When CoMg4STe4 (space group I-4) is calculated with r²SCAN, the calculated band gap is 1.46 eV.

We ran r²SCAN on Gd2GeMoO8 (space group I-4) and found that its electrons per atom (filled shells, Ge 4p) is 1.0, its band centre from the valence band top (filled shells, Ge 4p) is -3.31 eV, its electrons per atom (filled shells, Mo 4d) is 3.3, its band centre from the valence band top (filled shells, Mo 4d) is -4.88 eV, its electrons per atom (filled shells, O 2p) is 4.8 and its band centre from the valence band top (filled shells, O 2p) is -2.38 eV.

When amorphous Si0.87B0.13O1.16N0.52 is calculated with r2SCAN+rVV10 (remark: a learned potential made the glass), the density is 2.414 g/cm³, the Young's modulus is 101.295 GPa, the mean coordination of the cations is 3.833, the mean bond length is 1.640 Å and the formation energy is -2.222 eV/atom.

When Ra2P2S6 (space group P-1) is calculated with r2SCAN+rVV10, the shear modulus is 13 GPa and the Young's modulus is 34 GPa.

We ran a search for hops corrected in HSE06 (with a learned potential, which alone relaxed some or all structures) on orthorhombic strontium metaplumbate (space group Pnma) and found that its migration barrier for O by vacancies in all three directions, by HSE06 is 0.45 eV.

When Mo3Ba6O14 (space group P3) is calculated with OFR2, the net moment is 0.09 μB/atom.

We ran r²SCAN on CuSr2O2I (space group R-3m) and found that its energy above hull is 14 meV/atom, its cohesive energy is 4.55 eV/atom, its density is 4.60 g/cm³ and its formation energy with spin-orbit coupling is -2.142 eV/atom.

We ran GGA-PBE on tetragonal Pb2CsBr5 and found that its bulk modulus is 12 GPa. In the lab, it shows a bulk modulus of 11.5 GPa (tetragonal layered, high-pressure diffraction).